First-principles data

| Compound | Symmetry | Case | Theory | Remark | Result | experiment |
|---|---|---|---|---|---|---|
| C15H17N3O2S | P-1 | - | r²SCAN+rVV10 shifted to the HSE06 gap | - | static refractive index n(0) 2.01; high-frequency dielectric constant 4.04; refractive index at a wavelength of 589 nm 2.51; long-wavelength Δn 0.799; birefringence at 589 nm 1.751; energy at which direct absorption first reaches 1 per micrometre 2.15 eV | - |
| CrN | P63/mmc | - | DFT (r2SCAN) | - | square root of the per-axis mean-square displacement (MSD) of Cr at 0 K 0.035 Å; square root of the per-axis mean-square displacement (MSD) of N at 0 K 0.048 Å | - |
| BFN (Ba2FeNbO6) | P-3m1 | - | r²SCAN with spin–orbit coupling | - | magnetocrystalline anisotropy K -0.031 MJ/m³; magnetocrystalline anisotropy energy -0.027 meV per magnetic atom; magnetic polarization J (spin only) 0.14 T | - |
| TiTeSe | P-3m1 | - | hybrid DFT (HSE06) | - | density of states within about 0.4 eV of the Fermi energy 0.270 states/eV per atom | - |
| rock-salt strontia | Fm-3m | - | MS2 | - | c33 186 GPa; c44 55.8 GPa; c66 55.8 GPa | C44 59 GPa (cubic, single crystal, 300 K) |
| NaHg3F8 | Pm-3m | - | hybrid DFT (HSE06) | - | max. abs. magnetic moment per Hg atom (within atomic spheres) 0.10 μB | - |
| CsVI3 | P6_3/mmc | - | r²SCAN+U+rVV10 | - | largest on-site spin moment (sphere-integrated) 2.66 μB; E(best non-AM order) − E(best AM order) -1.1 meV per magnetic atom | ordered moment 1.64 μB (for V, neutron diffraction) |
| Sr2PtHg | R3m | - | PET-MAD-S 1.6 (machine-learned potential) | - | minimum optical phonon frequency ω_min at the Γ point (imaginary modes negative) 50.57 cm⁻¹ | - |
| Co2SiO4 | Pnma | - | vdW-DF2 | - | spin magnetic moment of Co 2.47 μB | ordered moment 3.3 μB (olivine, for Co, neutron diffraction) |
| CuHg2GaS4 | I-4 | - | r²SCAN with spin–orbit coupling | The undoped crystal's own electrons and holes change the coefficient by 10 μV/K or more up to 10¹⁸ per cm³ at 300 K, up to 10²⁰ at 600 K and up to 10²⁰ at 900 K, and the second set's often at heavier doping and lower temperature too. Those values, of which some even have their sign reversed, hang on the gap, and on giving electrons and holes the same relaxation time. r2SCAN usually makes a gap too narrow. HSE06 gives these bands a gap of 0.97 eV | intrinsic σ/τ along the a axis at room temperature 0.079 ×10¹⁸ per Ω m s; intrinsic σ/τ along the a axis at 600 K 0.80 ×10¹⁸ per Ω m s; intrinsic σ/τ along the a axis at 900 K 2.1 ×10¹⁸ per Ω m s; intrinsic c-axis conductivity normalised by the relaxation time τ at room temperature 0.066 ×10¹⁸ per Ω m s; intrinsic c-axis conductivity normalised by the relaxation time τ at 600 K 0.69 ×10¹⁸ per Ω m s; intrinsic c-axis conductivity normalised by the relaxation time τ at 900 K 1.9 ×10¹⁸ per Ω m s | - |
| junction between In0.125Al0.875As0.5Sb0.5 and Al0.75Ga0.25As0.5625Sb0.4375 on a (001) InP substrate | - | - | HSE06 with spin–orbit coupling | - | valence band step from the second layer to the first layer 0.029 eV; calculated energy gap of the first layer 1.511 eV; calculated energy gap of the second layer 1.544 eV | - |
| Ca3IrO6 | P2_1/c | - | DFT (r2SCAN) | - | electron effective mass m* 1.30 m_0 | - |
| CrPd5Cu2 | Pbam | - | DFT (r2SCAN) | - | principal EFG component V_zz at the Cr site 1.09 ×10²¹ V/m²; Cr quadrupolar asymmetry parameter η_Q 0.41; Cr quadrupolar coupling magnitude 3.94 MHz; highest nuclear quadrupole resonance frequency of chromium 2.02 MHz; principal EFG component V_zz at the Cu site -0.92 ×10²¹ V/m²; Cu quadrupolar asymmetry parameter η_Q 0.61 | - |
| Mg3HgTe4 | P-43m | temperature: 300, mass of: Hg, mass: 24.3 | Boltzmann equation in r²SCAN+rVV10, with Hg's mass set to 24.3 | - | κ_l,avg (300 K, BTE, r2SCAN, mass of one element modified) 5.55 W m-1 K-1; r2SCAN Boltzmann-transport lattice thermal conductivity κ_l along the best-conducting direction at room temperature after mass substitution on one element 5.55 W m-1 K-1; minimum over directions of the lattice thermal conductivity κ_l at room temperature from r2SCAN Boltzmann transport with mass substitution on one element 5.55 W m-1 K-1; ratio of maximum to minimum directional lattice thermal conductivity at room temperature from the Boltzmann transport equation with r2SCAN and an altered atomic mass for one element 1.00; κ_lat (avg., isotopically pure, 300 K, r2SCAN-BTE, mass of one element modified) 5.65 W m-1 K-1; mean phonon Γ/ω at room temperature (r2SCAN BTE, atomic mass of one species altered) 2.30 % | - |
| K3Bi3MnSe8 | R-3m | - | r²SCAN+rVV10 | - | Bi quadrupolar coupling magnitude 48.5 MHz; highest nuclear quadrupole resonance frequency of bismuth 8.05 MHz; principal EFG component V_zz at the Mn site 0.33 ×10²¹ V/m²; Mn quadrupolar asymmetry parameter η_Q 0.08; Mn quadrupolar coupling magnitude 2.61 MHz; highest nuclear quadrupole resonance frequency of manganese 0.783 MHz | - |
| K3Bi2NpTe6 | C2/m | - | r²SCAN+rVV10 shifted to the HSE06 gap | - | refractive index along c* at a wavelength of 589 nm 2.92; refractive index n along [010] at λ = 589 nm 3.34; refractive index for 589 nm light polarised parallel to the a-axis 3.34 | - |
| CsCrSe2 | R-3m | - | WC | - | formation energy per atom -0.8 eV/atom | - |
| BaCu2Al | P63/mmc | - | DFT (r2SCAN) | - | intrinsic resistivity at 300 K 21 μΩ·cm | - |
| CaMg2MoN4 | Pmn2_1 | - | DFT (r2SCAN) | without LO-TO splitting | highest-frequency Γ mode without LO–TO splitting 891 cm⁻¹ | - |
| PdPt3S4 | C2/m | - | hybrid DFT (HSE06) | without LO-TO splitting | highest-frequency Γ mode without LO–TO splitting 385 cm⁻¹ | - |
| RbTlGa2Br8 | R-3 | - | r²SCAN+rVV10 | - | hole effective mass in the ab plane 1.6 m_0; m_h* along c 5.3 m_0 | - |
| BaY3(BO3)4 | R32 | - | DFT (r2SCAN) | - | spontaneous magnetization 0.044 T; Fermi-level spin polarization -99 % | - |
| Ta2WFe | P4/mmm | - | DFT (r2SCAN) | - | net spin moment 0.2 μ_B/atom | - |
| BaZrN2 | P4/nmm | Zr_i defect, under the most favorable growth conditions for the defect | r²SCAN with HSE06 band edges | further charges may be stable | defect formation energy ΔH_D,q (q = +4, E_F = E_V) -3.67 eV; defect formation energy ΔH_D,q (q = 0, E_F = E_V) 4.45 eV | - |
| MgPt5Te | P4/mmm | - | DFT (r2SCAN) | - | density of electronic states at ε_F 0.18 per eV per atom | - |
| CdGa4Sb4Se | R3m | - | r²SCAN+rVV10 | - | B/G 1.83; longitudinal sound velocity v_L 4.13 km s⁻¹; transverse acoustic velocity 2.32 km s⁻¹; average speed of sound 2.58 km s⁻¹; characteristic Debye temperature Θ 252 K; κ_min 0.52 W m-1 K-1 | - |
| cadmium antimonide (CdSb) | Pbca | at the r2SCAN+rVV10 geometry | G₀W₀@HSE06 | - | calculated band gap 0.5 eV | band gap 0.45 eV (298 K) |
| beryllium polonide (BePo) | F-43m | - | PBEsol, with the gap widened to HSE06's | - | optical dielectric constant ε_∞ with the gap opened to match HSE06 8.3; static dielectric constant ε_0 with a scissor correction to the HSE06 gap 9.2 | - |
| ScCoRuGe | F-43m | - | DFT (r2SCAN) | - | average QTAIM charge of Sc 1.45 e; average QTAIM charge of Co -0.39 e; average QTAIM charge of Ru -0.92 e; average QTAIM charge of Ge -0.15 e | - |
| SrY3GaS3(1 0 0) | Pm-3m | - | RPBE | - | RPBE adsorption energy of N 0.16 eV | - |
| La5MgAl4 | P4/mmm | - | DFT (r2SCAN) | - | average QTAIM charge of La 1.04 e; average QTAIM charge of Mg -0.45 e; average QTAIM charge of Al -1.18 e | - |
| BaBi2B4O10 | P21/c | Ba vacancy, in the growth that favours it most | r²SCAN with HSE06 band edges | further charges may be stable | defect formation energy E^f for a mid-gap Fermi level 1.09 eV | - |